| Formula | Symmetry | Case | measured | Method | Remark | Result |
|---|---|---|---|---|---|---|
| C4H4Li2O6 | C2221 | temperature: 300 K | - | r2SCAN+rVV10 | - | third-order force as a percentage of the second-order force for classical thermal displacements 13 |
| Ti2RhPtIn2 intermetallic | P-6m2 | - | - | hybrid DFT (HSE06) | - | E_form -0.64 eV atom⁻¹ |
| CuSi2P3 | Imm2 | conduction electrons | - | r2SCAN + SOC | The undoped crystal's own electrons and holes change the coefficient by 10 μV/K or more up to 10²⁰ per cm³ at 300 K, up to 10²⁰ at 600 K and up to 10²⁰ at 900 K, and the second set's often at heavier doping and lower temperature too. Those values hang on the overlap, and on giving electrons and holes the same relaxation time. r2SCAN can close a real gap. HSE06 gives these bands a gap of 0.27 eV | Seebeck coefficient S at T = 600 K and doping concentration 1e+18 cm⁻³ -25 uV/K; Seebeck coefficient S at T = 600 K and doping concentration 1e+19 cm⁻³ -30 uV/K; Seebeck coefficient S at T = 600 K and doping concentration 1e+20 cm⁻³ -73 uV/K; Seebeck coefficient S at T = 600 K and doping concentration 1e+21 cm⁻³ -77 uV/K |
| Cs4KCuO2Te | P4/mmm | using the Cs4KCuO2Se cell parameters | - | DFT-PBEsol | - | bulk modulus B_0 25 GPa |
| Ru5Ir4 | I4/mmm | - | - | DFT (r2SCAN) | - | theoretical bandgap 0.00 eV |
| Hf4CuSi4 on top of AlSb(110) | - | - | - | DFT (r2SCAN) | - | interfacial energy 0.58 J/m² |
| amorphous Sb15Te56S20Se9 | - | - | - | r2SCAN+rVV10 | a learned potential made the glass | density 5.22 g/cm3 |
| CaMgP2O7 | P-1 | - | - | DFT (r2SCAN) | - | dω_max/dP 6.8 cm-1/GPa; Grüneisen parameter of the highest-frequency mode 0.41; B_0 72 GPa |
| Janus SnSeS | P3m1 | - | - | r2SCAN and r2SCAN+rVV10 | signs depend on the cell's orientation | r22^ion 0.51 pm/V; r33^ion -0.39 pm/V; r51^ion 0.26 pm/V; r13^ion 0.12 pm/V |
| Fe3Co2Ni7 intermetallic | Pm | - | - | DFT (r2SCAN) | - | DOS within ~0.4 eV of E_F 0.569 states/eV per atom; spin polarisation near the Fermi level -50.17 %; largest local magnetic moment (spin contribution) 3.044 μB |
| titanium copper silicide Ti2CuSi4 | Cmcm | - | - | DFT-PBEsol | - | net magnetic moment μ 0.00 Bohr magnetons per atom |
| In6P3AsSb2 | P3m1 | -1.5% strain along [1-100], no Poisson relaxation | - | r2SCAN+D3(BJ)-ATM+SOC | - | theoretical bandgap 0.00 eV |
| Cs2Pb2Cl5F | Amm2 | - | - | r2SCAN shifted to the HSE06 gap + SOC | - | theoretical offset of the absorption onset above the band gap 0.08 eV; threshold energy for direct absorption of 10 per micrometer 3.41 eV; direct absorption coefficient at 589 nm 0.00 per μm; maximum theoretical PV efficiency for a 0.5-micrometer-thick absorber (direct absorption only) 16.8 % |
| BiGaTe | Pm | - | - | r2SCAN+rVV10 | - | hole DOS effective mass 1.0 mₑ; N_v at 300 K 2.6e+19 per cm³; splitting of the top two valence bands 0.19 eV |
| zinc vanadium oxide Zn4V2O9 | P21 | interstitial H (H_i) | - | r2SCAN with HSE06 band edges | - | ZPL position for hole capture by a center of charge 0 3.01 eV; Franck–Condon shift for hole capture at charge 0 0.70 eV; avg. phonon energy (h⁺ capture at q = 0) 85 meV; lower bound on the Huang–Rhys factor S for hole capture in charge state 0 8.2; classical barrier for nonradiative hole capture in charge state 0 1.91 eV; free-to-bound emission peak (radiative hole capture, initial q = 0) 2.31 eV |
| C11H7Cl2NS | P21 | - | - | r2SCAN+rVV10 | - | E_above_hull 286 meV per atom; cohesive energy (E_coh) 5.07 eV atom⁻¹; density 1.67 g/cm3 |
| Tl4OIF | P21/m | - | - | r2SCAN+rVV10 | - | E_above_hull 70 meV per atom; cohesive energy (E_coh) 3.06 eV atom⁻¹; density 8.00 g/cm3; spin-orbit-corrected formation energy per atom -0.894 eV atom⁻¹ |
| CrCuSi2Te6 | R3 | - | - | DFT (r2SCAN) | - | DOS within ~0.4 eV of E_F 0.457 states/eV per atom; spin polarisation near the Fermi level -0.11 %; largest local magnetic moment (spin contribution) 3.219 μB |
| In3GaAs4 | Amm2 | Ge substituting for Ga, 1 in 4 | - | DFT (LDA) | doubtful: it includes the strain energy of another functional's geometry | energy of substitution 1.02 eV |
| sodium terbium holmium sulfide Na2TbHoS4 | P2/m | - | - | DFT (r2SCAN) | 4f levels left out | E_above_hull 0.0 meV per atom; density 4.58 g/cm3 |
| cesium potassium lutetium fluoride Cs2KLuF6 | I4/m | - | - | DFT (r2SCAN) | - | magnitude of e²qQ/h at the K site 0.098 MHz; K NQR frequency ν_NQR (highest line) 0.049 MHz; principal EFG component V_zz at the Lu site 0.27 ×10²¹ V/m²; asymmetry parameter of the electric field gradient at Lu 0.00; magnitude of e²qQ/h at the Lu site 22.8 MHz; Lu NQR frequency ν_NQR (highest line) 4.88 MHz |
| Heusler Co2MnSi | Fm-3m | - | volume 11.09 Å³/atom (diffraction) | PET-OMat (a learned potential that was trained on PBE), at its own relaxed structure and not DFT's | - | atomic volume 11.2 A^3/atom |
| Ba2CO4 | Pnma | - | - | DFT (r2SCAN) | - | density 5.88 g/cm3; energy above the convex hull of competing phases 45 meV per atom; cohesive energy (E_coh) 5.79 eV atom⁻¹ |
| KIn(CO3)2 | R-3 | temperature: 300 K | - | DFT (r2SCAN) | - | Λ_median of heat-carrying phonons 18 nm; median group velocity of heat-carrying phonons 2.7 km s⁻¹; median heat-carrier lifetime 5.4 ps |
| MoPt2 | Cmcm | - | - | DFT (r2SCAN) | - | E_form -0.36 eV atom⁻¹ |
| Bi2Cu2O2TeS | P4mm | electrons | - | HSE06 + SOC | - | Seebeck coefficient S at T = 300 K and doping concentration 1e+18 cm⁻³ -374 uV/K; Seebeck coefficient S at T = 300 K and doping concentration 1e+19 cm⁻³ -209 uV/K; Seebeck coefficient S at T = 300 K and doping concentration 1e+20 cm⁻³ -72 uV/K |
| lanthanum copper silver silicide LaCuAgSi2 | I-4m2 | - | - | DFT (r2SCAN) | - | shear modulus 64.0 GPa; Young's modulus E 160 GPa; transverse contraction ratio 0.25; density 6.60 g/cm3; bulk modulus B 105 GPa; A^U 0.19 |
| gadolinium vanadium oxide Gd2V2O7 | C2 | - | - | r2SCAN+U | - | E_above_hull 114 meV per atom; density 5.36 g/cm3 |
| NaCN2H | Pbcm | - | - | DFT (r2SCAN) | - | Na phonon band center 174 cm⁻¹; C phonon band center 849 cm⁻¹; N phonon band center 545 cm⁻¹; H phonon band center 1565 cm⁻¹ |
| Sc6IrZn5 intermetallic | Cmmm | - | - | DFT (r2SCAN) | - | density of states at the Fermi level 0.56 per eV per atom |
| Ga2Se2Te | I41md | under uniaxial strain of -1% in the [001] direction | - | DFT (r2SCAN) | - | frequency of the lowest Γ-point optical mode (negative values denote imaginary frequencies) 45.35 cm⁻¹; mean high-frequency relative permittivity 6.291; directionally averaged long-wavelength refractive index 2.508; optical birefringence (extraordinary minus ordinary) -0.100 |
| In3GaPAs3 | P3m1 | - | - | DFT (r2SCAN) | - | lattice parameter a 4.195 Å; c lattice constant 13.84 Å; density 5.275 g/cm3; mean nearest-neighbour distance 2.544 Å; distance from phosphorus to the closest atom in its first coordination shell 2.559 Å; largest P–ligand distance in the first coordination shell 2.565 Å |